B20 CoSi (P213): calculated and measured properties

### Heat capacity at 300 K
| source | value | notes |
|---|---|---|
| experiment | 10.6 cal/(mol K) | heat capacity, 293 K |
| experiment | 43.6 J/(mol K) | heat capacity, 298 K |
| experiment | 44.335 J/(mol K) | heat capacity, 298.15 K |
| GGA-PBEsol | 42.68 J/(K mol CoSi) | calculated |
| PET-OMAD-S (machine-learned potential) | 43 J/(K mol CoSi) | calculated |
| r²SCAN, quasi-harmonic to first order, at constant pressure, with the electrons' part, if any | 43.2 J/(K mol CoSi) | calculated |
| r2SCAN meta-GGA | 42.5 J/(K mol CoSi) | calculated |
| PBEsol, quasi-harmonic to first order, at constant pressure, with the electrons' part, if any | 43.4 J/(K mol CoSi) | calculated |
| first-order quasi-harmonic phonons in HSE06 (with r²SCAN's k-mesh correction) | 42.8 J/(K mol CoSi) | calculated |

### Entropy at 300 K
| source | value | notes |
|---|---|---|
| experiment | 42.7 J/(mol K) | standard entropy, 298 K |
| experiment | 10.3 cal/(mol K) | standard entropy, single crystal, 298 K |
| experiment | 43.1 J/(mol K) | standard entropy |
| experiment | 10.2 cal/(mol K) | standard entropy, 298 K |
| PET-OMAD-S (machine-learned potential) | 41.18 J/(K mol CoSi) | calculated |
| r2SCAN meta-GGA | 39.54 J/(K mol CoSi) | calculated |
| GGA-PBEsol | 40.18 J/(K mol CoSi) | calculated |

### C44
| source | value | notes |
|---|---|---|
| experiment | 115.9 GPa | single crystal, 300 K |
| rev-vdW-DF2 | 121 GPa | calculated |
| GGA-PBE | 120.6 GPa | calculated |
| BEEF-vdW | 119 GPa | calculated |
| GGA-PBEsol | 130.8 GPa | calculated |
| PBE0 | 124 GPa | calculated |
| PET-MAD-S 1.6 (machine-learned potential) | 121.9 GPa | calculated |
| DFT-LDA | 136 GPa | calculated |
| revPBE+D3 | 141 GPa | calculated |
| B3LYP | 121 GPa | calculated |
| r²SCAN+rVV10 | 137 GPa | calculated |
| AM05 | 134 GPa | calculated |
| PET-OMAD-S (machine-learned potential) | 122.9 GPa | calculated |
| vdW-DF-cx | 126 GPa | calculated |
| r2SCAN meta-GGA | 135.1 GPa | calculated |